DFT results

chalcopyrite ZnSiAs2 by G0W0 with spin-orbit coupling -> calculated electronic band gap 1.9 eV [experiment: band gap 1.7 eV]
CuYS2 (space group P-4m2) by r2SCANh -> calculated electronic band gap 2.3 eV
La2AlSi (space group Amm2), (010) surface, 4.5 Å film by r2SCAN+SOC -> calculated electronic band gap 0.0 eV
trigonal BiGeTe3 (space group P-31m, No. 162) by G0W0 with spin-orbit coupling -> calculated electronic band gap 0.4 eV
triclinic C19H24Cl2N2O9 (space group P1, No. 1) by hybrid DFT (HSE06) -> calculated electronic band gap 3.8 eV
Sn4SSe3 (space group C2/m), -0.8% uniaxial strain along [001] by DFT (PBEsol) -> calculated electronic band gap 0.0 eV [experiment: unstrained Sn4SSe3 (alloy, Pnma): band gap 0.99 eV (77 K)]
tetragonal CoRa2F6 (space group I4/mmm, No. 139) by hybrid DFT (HSE06) -> calculated electronic band gap 5.0 eV
(010) monoclinic Tl3SeF surface (space group P21/m, No. 11), 8.5 Å thick film by hybrid DFT (HSE06) -> calculated electronic band gap 2.3 eV
tetragonal Al4CuMo5 (space group P4/mmm, No. 123), lattice fixed to that of Ti5CuAl4 by DFT (PBEsol) -> calculated electronic band gap 0.0 eV
orthorhombic ReWNb2Te8 (space group Pmm2, No. 25) by r2SCAN+rVV10 -> calculated electronic band gap 0.0 eV
B1 TaC by r2SCAN+rVV10 -> calculated electronic band gap 0.0 eV
tetragonal Si39C41 (space group I-4m2, No. 119) by hybrid DFT (HSE06) -> calculated electronic band gap 1.2 eV
trigonal Li2SiF6 (space group P321, No. 150) by GW (G0W0 from r2SCAN) -> calculated electronic band gap 14.4 eV
triclinic CH3N3O2Se (space group P-1, No. 2), lattice fixed to that of CH3N3O2S by HISS -> calculated electronic band gap 5.7 eV
orthorhombic CuRuW2 (space group Cmmm, No. 65), lattice fixed to that of W2RuPt by HISS -> calculated electronic band gap 0.0 eV
trigonal In2Mg2Se4S (space group P-3m1, No. 164) by hybrid DFT (HSE06) -> calculated electronic band gap 1.7 eV